Compound & Symmetry & System & Functional & Remark & Result & lab value \\
\hline
SnSi$_{15}$ & Pmm2, No. 25 & germanium-on-silicon substitution (site 2 of 11), 1 in every 30 substituted & DFT (r2SCAN) & - & cell parameter a 3.902 Å; unit-cell parameter b 7.811 Å; cell length c 11.03 Å; average nearest-neighbor distance at the 4-coordinate dopant site 2.405 Å; lattice volume change on a per-atom basis 0.337 % & - \\
AgNCO & P2$_{1}$/m, No. 11 & pressure: 1.5 GPa & r²SCAN+D3(BJ) & - & cell parameter a 3.211 Å; unit-cell parameter b 6.017 Å; cell length c 5.552 Å; mass density 4.652 g/cc; mean NN distance 1.426 Å; d$_{min}$(C–first shell) 1.195 Å & AgNCO (P21/m): a = 5.474, b = 6.378, c = 3.417 Å (neutron powder diffraction, on the paper's own axes); AgNCO (cyanate, P21/m) at ambient pressure: density = 4.09 g/cm³ \\
V$_{3}$Co & Pm$\bar{3}$n, No. 223 & chromium-on-vanadium substitution, 1 in every 24 substituted & DFT (r2SCAN) & - & cell parameter a 4.609 Å; average nearest-neighbor distance at the 14-coordinate dopant site 2.665 Å; lattice volume change on a per-atom basis -0.457 % & - \\
In$_{5}$GaAs$_{3}$Sb$_{3}$ & Pmm2, No. 25 & - & DFT (r2SCAN) & - & cell parameter a 4.424 Å; unit-cell parameter b 4.437 Å; cell length c 18.80 Å; mass density 5.551 g/cc; mean NN distance 2.684 Å; d$_{min}$(As–first shell) 2.565 Å & - \\
bcc Rb & - & - & r²SCANh & - & cell parameter a 5.759 Å & a = 5.63 Å (bcc) \\
TaW$_{3}$ & Immm, No. 71 & -1.5% (100) biaxial strain & DFT (r2SCAN) & - & cell parameter a 3.237 Å; unit-cell parameter b 4.452 Å; cell length c 8.930 Å; mass density 18.90 g/cc; mean NN distance 2.739 Å; d$_{min}$(W–first shell) 2.735 Å & - \\
Sr$_{4}$Nb$_{3}$O$_{10}$ & I4/mmm, No. 139 & barium-on-strontium substitution (9-fold site), 1 in every 8 substituted & DFT (r2SCAN) & - & cell parameter a 4.044 Å; cell length c 28.91 Å; lattice volume change on a per-atom basis 1.094 % & - \\
KLi$_{2}$As & Pmmn, No. 59 & manganese-on-lithium substitution, 1 in every 32 substituted & DFT (r2SCAN) & - & cell parameter a 4.442 Å; unit-cell parameter b 6.642 Å; cell length c 6.357 Å; average nearest-neighbor distance at the 6-coordinate dopant site 2.627 Å; lattice volume change on a per-atom basis 0.785 % & - \\
wolframite-type MnMoO$_{4}$ & P2/c, No. 13 & - & BLYP & - & cell parameter a 4.779 Å; unit-cell parameter b 5.867 Å; cell length c 5.022 Å; lattice angle β 90.63 deg & - \\
Y$_{4}$Hf$_{2}$As$_{5}$P & Cm, No. 8 & +1.2% axial strain in the [010] direction & DFT (r2SCAN) & - & cell parameter a 20.70 Å; unit-cell parameter b 4.022 Å; cell length c 6.867 Å; mass density 6.876 g/cc; mean NN distance 2.779 Å; d$_{min}$(Y–first shell) 2.838 Å & - \\
Mg2ZrFeRh4 & P4/mmm & Sn substituting for Mg (site 1 of 2), 1 in 8 & DFT (r2SCAN) & - & cell parameter a 4.390 Å; cell length c 6.281 Å; average nearest-neighbor distance at the 8-coordinate dopant site 2.673 Å; lattice volume change on a per-atom basis 1.090 % & - \\
C$_{4}$H$_{4}$O$_{2}$ & P$\bar{1}$, No. 2 & pressure: 1 GPa & HSE06+D3 & - & cell parameter a 4.847 Å; unit-cell parameter b 6.679 Å; cell length c 6.875 Å; mass density 1.479 g/cc; mean NN distance 1.127 Å; d$_{min}$(O–first shell) 1.015 Å & C4H4O2 (P-1): a = 5.067, b = 7.064, c = 7.163 Å (single crystal, 226 K, single-crystal X-ray diffraction, on the paper's own axes) \\
n = 2 Ruddlesden–Popper Sr$_{3}$Ti$_{2}$O$_{7}$ & - & -4.5% (110) biaxial strain & DFT (r2SCAN) & - & cell parameter a 3.882 Å; cell length c 19.47 Å; mass density 5.342 g/cc; mean NN distance 2.051 Å; d$_{min}$(Sr–first shell) 2.339 Å; longest Sr–X distance (X = first-shell neighbor) 2.857 Å & unstrained Sr3Ti2O7 (I4/mmm): a = 3.902, c = 20.371 Å (powder, X-ray diffraction) \\
YIr$_{2}$In & P6$_{3}$/mmc, No. 194 & +3% axial strain in the [1$\bar{1}$00] direction & DFT (r2SCAN) & - & cell parameter a 4.623 Å; cell length c 8.830 Å; mass density 12.24 g/cc; mean NN distance 2.688 Å; d$_{min}$(Ir–first shell) 2.527 Å; longest Ir–X distance (X = first-shell neighbor) 3.362 Å & - \\
CdMoTeO$_{6}$ & P$\bar{4}$2$_{1}$m, No. 113 & - & r²SCAN+D3 & D3 may have made this false & cell parameter a 5.264 Å; cell length c 9.014 Å & a = 5.284, c = 9.059 Å (powder X-ray diffraction) \\
AgCuIn$_{4}$ & Cccm, No. 66 & palladium-on-copper substitution, 1 in every 6 substituted & DFT (r2SCAN) & - & cell parameter a 5.500 Å; unit-cell parameter b 9.591 Å; cell length c 9.567 Å; average nearest-neighbor distance at the 10-coordinate dopant site 2.862 Å; lattice volume change on a per-atom basis 0.343 % & - \\